Simulation summary

formula & symmetry & case & functional & remark & result & observed \\
\hline
PbCl2-type CdF2 & - & - & GLLB-SC & doubtful & harmonic mean of the directional hole effective masses 2.452 m₀ & - \\
K2Li2P2O7 & C2/c & - & r2SCAN shifted to the HSE06 gap & - & principal refractive index at 589 nm (axis inclined 34° to c) 1.54; n (λ = 589 nm, E at 13° to a) 1.56; refractive index at 589 nm for light polarized along b 1.56 & - \\
LaYTa2O8 & P2, no. 3 & +3.6% shear deformation between [010] and [001] & HSE06+BSE & doubtful & binding energy of the lowest Q = 0 exciton 0.960 eV; n_BSE(589 nm) 2.177 & - \\
Ca2NiWO6(001) & P21/c, no. 14 & half a plane of Ca2O2 termination above 2 O, from the bulk band edges & r2SCAN+U & - & CBM depth below vacuum 1.0 eV & - \\
KNaCuF6 & P312, no. 149 & - & DFT-r2SCAN & - & cell volume per atom 16 Å³/atom & - \\
dolomite-type BaSn(BO3)2 & - & - & DFT-HSE06 & - & calculated minimum vertical gap between the valence and conduction bands 6.02 eV; D_calc 4.81 g/cm3; formation energy ΔEcp relative to the most competing phases -17 meV atom⁻¹ & - \\
Pd8Au2Te & C2/m, no. 12 & - & DFT-r2SCAN & - & stiffness coefficient c11 247 GPa; stiffness coefficient c12 140 GPa; stiffness coefficient c13 118 GPa; stiffness coefficient c22 192 GPa; stiffness coefficient c23 151 GPa; stiffness coefficient c33 237 GPa & - \\
MgFeV(P2O7)2 & P1, no. 1 & - & r2SCAN+U & - & energy above the convex hull 37 meV atom⁻¹; D_calc 3.17 g/cm3 & - \\
Ti4FeZn(110) & P4/mmm, no. 123 & t_film = 8.3 Å & DFT-PBEsol & - & net magnetization 0.1 μB/atom & - \\
C6H8AgIN2 & P-1 & - & DFT-HSE06 & - & optical dielectric constant 3.19; n 1.79; n_max − n_min 0.170; reflectance in the transparent region below the gap 0.080; electronic polarizability 20.8 Å³ per formula unit & - \\
RhSF & P3m1, no. 156 & Rh vacancy defect & r2SCAN+rVV10 with HSE06 band edges & - & no. of unpaired e⁻ (charge -1) 2; no. of unpaired e⁻ (charge -2) 1 & - \\
BaSiO3 & P212121, no. 19 & - & DFT-r2SCAN & signs depend on the cell's orientation & ionic contribution to the Pockels coefficient r63 -1.24 pm/V; ionic contribution to the Pockels coefficient r41 -0.17 pm/V; ionic contribution to the Pockels coefficient r52 0.05 pm/V & - \\
Sc3Cu2Cd & P4/mmm, no. 123 & - & DFT-r2SCAN & - & Sc 3d partial density of states at the Fermi level per eV per Sc atom 0.85; Cu 3d partial density of states at the Fermi level per eV per Cu atom 0.11; Cd 4d partial density of states at the Fermi level per eV per Cd atom 0.014 & - \\
amorphous Si56B23P16Ge5 oxide & - & - & r2SCAN+rVV10 & a learned potential made the glass & material density 2.257 g/cm3; Young's modulus E 48.682 GPa; average coordination number of the cations 3.819; bond length averaged over all bonds 1.568 angstrom; ΔEf -2.677 eV per atom & - \\
NbS2Cl2 & C2/m, no. 12 & - & DFT-PBE & it relaxed far from the starting structure & cell volume per atom 26 Å³/atom & volume 21.90 Å³/atom (diffraction) \\
VGe2 & Fddd & - & DFT-r2SCAN & - & stiffness coefficient c11 220 GPa; stiffness coefficient c12 91.0 GPa; stiffness coefficient c13 69.6 GPa; stiffness coefficient c22 211 GPa; stiffness coefficient c23 85.3 GPa; stiffness coefficient c33 235 GPa & - \\